1. trigonal WAlP₂S (space group P-3m1, no. 164): HSE calculated least direct gap 1.05 eV
2. RbLuF4 (space group Pnma): HSE calculated least direct gap 8.85 eV
3. tetragonal SrPbTe₂ (space group P4/mmm, no. 123): HSE calculated least direct gap 1.54 eV, calculated band gap with spin-orbit coupling 0.52 eV, calculated least direct gap with spin-orbit coupling 0.52 eV
4. trigonal Li₃LaAs₂ (space group P-3m1, no. 164): HSE calculated least direct gap 1.38 eV, calculated band gap with spin-orbit coupling 0.81 eV
5. orthorhombic PbAl₂O₄ (space group Ama2, no. 40): HSE calculated least direct gap 5.03 eV
6. LiN3O4·2H2O (space group C2/c): HSE calculated least direct gap 4.77 eV, calculated band gap with spin-orbit coupling 4.76 eV
7. Bi2Se2ICl (space group P3m1): HSE calculated least direct gap 1.68 eV, calculated band gap with spin-orbit coupling 0.79 eV, calculated least direct gap with spin-orbit coupling 0.84 eV
8. monoclinic Ag₃BrCl₂ (space group Cc, no. 9): HSE calculated least direct gap 2.34 eV, calculated band gap with spin-orbit coupling 2.31 eV
9. triclinic C₁₃H₆F₅NO₂ (space group P-1, no. 2): HSE calculated least direct gap 3.58 eV, calculated band gap with spin-orbit coupling 3.56 eV
10. HgCd2S3 (space group Cc): HSE calculated least direct gap 1.52 eV
11. orthorhombic MgB₇ (space group Imma, no. 74): HSE calculated least direct gap 2.47 eV, calculated band gap with spin-orbit coupling 2.16 eV; vs lab value: band gap 1.9 eV (single crystal, UV-vis spectroscopy)
12. monoclinic KBeUS₄ (space group P2₁/m, no. 11): HSE calculated least direct gap 0.91 eV
13. monoclinic PuV₃O₉ (space group C2/c, no. 15): r²SCAN+U calculated least direct gap 0.68 eV, calculated band gap with spin-orbit coupling 0.38 eV
14. trigonal LaMnCrO₆ (space group P-31c, no. 163): HSE calculated least direct gap 2.15 eV
15. tetragonal EuIF (space group P4/nmm, no. 129): r²SCAN+rVV10 calculated least direct gap 1.37 eV, calculated band gap with spin-orbit coupling 1.06 eV
16. PrGaO3 (space group Pnma): HSE (remark: 4f levels left out) calculated least direct gap 5.56 eV
17. trigonal MgZn₂N₂ (space group P-3m1, no. 164): GW (G0W0 from r²SCAN) calculated least direct gap 1.55 eV, quasiparticle weight at valence top 0.75, quasiparticle weight at conduction bottom 0.79, calculated band gap with spin-orbit coupling 1.54 eV, calculated least direct gap with spin-orbit coupling 1.54 eV
18. Na6MnS4 (space group P63mc): r²SCAN calculated least direct gap 2.35 eV
19. SrBi2SnO6 (space group R3): HSE calculated least direct gap 4.14 eV, calculated band gap with spin-orbit coupling 3.49 eV, calculated least direct gap with spin-orbit coupling 3.51 eV
20. Ag2HgSiO4 (space group Fmm2): HSE calculated least direct gap 1.51 eV
21. NaCaAlF6 (space group P21/c): r²SCAN calculated least direct gap 8.00 eV
22. monoclinic BaSe₂ (space group C2/c, no. 15): HSE calculated least direct gap 1.72 eV, calculated band gap with spin-orbit coupling 1.60 eV
23. orthorhombic ordered Rb₀.₅Li₀.₅NdSe₂ (space group Cmcm, no. 63): HSE (remark: 4f levels left out) calculated least direct gap 2.28 eV
24. monoclinic NaAlGe₂O₆ (space group C2/c, no. 15): r²SCAN calculated least direct gap 4.32 eV